DFT results

| Compound | Symmetry | Case | Theory | Remark | Result | experiment |
|---|---|---|---|---|---|---|
| alpha-MnAs | P63/mmc | (10-12) surface, ending in As over 2 Mn | DFT-r2SCAN | - | isotropic surface stress f (tensile positive) 1.6 N/m | - |
| Ag2HgTcF8 | #10 | - | DFT-r2SCAN | - | EFG tensor eigenvalue V_zz for Ag 2.82 ×10²¹ V/m²; Ag quadrupolar asymmetry parameter η_Q 0.07; EFG tensor eigenvalue V_zz for Tc 3.08 ×10²¹ V/m²; Tc quadrupolar asymmetry parameter η_Q 0.58; absolute value of the nuclear quadrupole coupling constant of technetium 9.62 MHz; highest NQR transition frequency for Tc 1.56 MHz | - |
| SnS2O8 | #12 | - | DFT-HSE06 | - | computed minimum vertical band gap 4.872 eV | - |
| NbV2Co9 | #123 | - | DFT-r2SCAN | - | atomic volume 11.2 A^3/atom | - |
| Ca3Cu8Ga3 | #12 | - | DFT-r2SCAN | - | computed bandgap 0.00 eV | - |
| Ca2SnO4 (dicalcium stannate) | #55 | Sn self-interstitial | r2SCAN with HSE06 band edges | further charges may be stable | emission linewidth at 300 K for hole capture by the +3 charge state 0.76 eV | - |
| Mn6SiPo4 | I4/mmm | - | r2SCAN+rVV10 | - | computed bandgap 0.42 eV | - |
| Y2MgFe2 | #65 | - | DFT-r2SCAN | - | Curie point temperature 1010 K; T_MF 1630 K; Curie–Weiss temperature 1630 K; bandwidth of the spin-wave dispersion 795 meV | - |
| Ca2YSbO6 | Pc | - | DFT-r2SCAN | - | C46 -3.7 GPa | - |
| Ga3AlSb4 | #215 | Si at the Al position, in the growth that favours it most | r2SCAN+rVV10 with HSE06 band edges | further charges may be stable | formation energy with the Fermi level at midgap 0.71 eV | - |
| fcc palladium monohydride | - | - | BEEF-vdW | - | bulk modulus K 158 GPa | bulk modulus = 159 GPa (X-ray diffraction to 100 GPa) |
| ZrIn3 | I4/mmm | - | DFT-r2SCAN | - | bulk modulus K 84 GPa | - |